Calculated properties

BaGdO2F (Imma) by PBEsol ΔSCF, scaled to measurement -> energy of Ce³⁺'s lowest 4f-5d absorption 3.12 eV, energy of Ce³⁺'s 5d-4f emission 2.03 eV